Simulation summary

Na2Cu2ZrS4 (C2/m), Zr on Cu's site, in the growth that favours it most by r²SCAN with HSE06 band edges (remark: further charges may be stable) => formation energy in the +3 charge state with the Fermi level at the valence band maximum 1.29 eV, formation energy in the +2 charge state with the Fermi level at the valence band maximum 1.92 eV, formation energy in the +1 charge state with the Fermi level at the valence band maximum 2.60 eV, formation energy in the 0 charge state with the Fermi level at the valence band maximum 3.32 eV
BaRh2Zn3 (Cmcm) by r2SCAN meta-GGA => EFG tensor eigenvalue Vzz for Ba -14.6 ×10²¹ V/m², EFG asymmetry parameter η at the Ba site 0.56, Ba quadrupolar coupling magnitude 83.1 MHz, highest nuclear quadrupole resonance frequency of barium 43.6 MHz, EFG tensor eigenvalue Vzz for Rh -12.4 ×10²¹ V/m², EFG asymmetry parameter η at the Rh site 0.16
C24H28O11S2 (C2) by r²SCAN+rVV10 shifted to the HSE06 gap => principal index of refraction at λ = 589 nm with vibration direction 24° from c 1.59, refractive index along the b axis at 589 nm 1.67, index of refraction at 589 nm along a principal axis tilted 26° from a 1.76
MgTeO4 (No. 82), lattice fixed to that of MgSeO4 by r2SCAN meta-GGA => minimum optical phonon frequency ω_min at the Γ point (imaginary modes negative) 123.2 cm⁻¹
AgCu3Sr4 (No. 25) by r2SCAN meta-GGA => ε2^inter(3 eV) 4.4, ε2^inter(5 eV) 1.8
AuTiGeSi (No. 129) by DFT (PBEsol) (remark: doubtful: two programs disagree under PBEsol) => absorption index k at 589 nm 4.053
LiVO2 (C2/m) by r²SCAN+U => specific heat at constant volume at 298 K 0.841 J/(g K)
Ga3Na2Sb3 (No. 62) by r²SCAN+rVV10 => b-axis electron effective mass 0.13 m_0, electron effective mass me* along the c direction 0.24 m_0, electron effective mass along [100] 0.25 m_0
PbHgMnCl6 (P-31c) by r²SCAN+U+rVV10 => average atomic basin volume of lead from Bader analysis 24.5 Å^3, average atomic basin volume of mercury from Bader analysis 19.6 Å^3, average atomic basin volume of manganese from Bader analysis 11.2 Å^3, average atomic basin volume of chlorine from Bader analysis 30.3 Å^3
BaPd2Ga (Pmmn) by r²SCAN+rVV10 => modulus of rigidity (G) 20 GPa, modulus of elasticity 54 GPa
Rh4Cr3Ge (No. 139) by r2SCAN meta-GGA (remark: metallic, and in good metals electrons carry most of the heat) => bulk modulus divided by modulus of rigidity 2.00, longitudinal speed of sound 5.81 km s⁻¹, shear wave velocity 3.19 km s⁻¹, Debye velocity 3.55 km s⁻¹, θ_Debye 443 K, minimum lattice thermal conductivity 1.2 W/m·K
Rb2Cu2SeTe (P-6m2) by OFR2 (remark: doubtful: the gap is so narrow that the bands may be crossed or inverted) => theoretical direct gap Eg,dir 0.016 eV
ZnAl2Se4 (I-42m), +2% biaxial strain in the (110) plane, other dimensions held by r2SCAN meta-GGA => minimum optical phonon frequency ω_min at the Γ point (imaginary modes negative) 92.00 cm⁻¹
wurtzite ZnS, sheared by +2.25% between the [1-100] and [0001] axes by DFT-LDA (remark: without LO-TO splitting) => highest phonon wavenumber at q = 0 (without LO–TO splitting) 351 cm⁻¹ [lab value: unstrained ZnS (F-43m): highest zone-centre phonon = 276.9 cm⁻¹ (inelastic neutron scattering at room temperature)]
Y5Ge3 (No. 193), at 6 GPa by r2SCAN meta-GGA => relative change in volume ΔV/V0 -6.821 %
C5H5N3Te (No. 2) by rVV10 => ΔEf 0.0 eV per atom